The first ionization energy is 578 kJ/mol for aluminum, 787 kJ/mol for silicon, 1012 kJ/mol for phosphorus, 1000 kJ/mol for sulfur, 1251 kJ/mol for chlorine and 1521 kJ/mol for argon.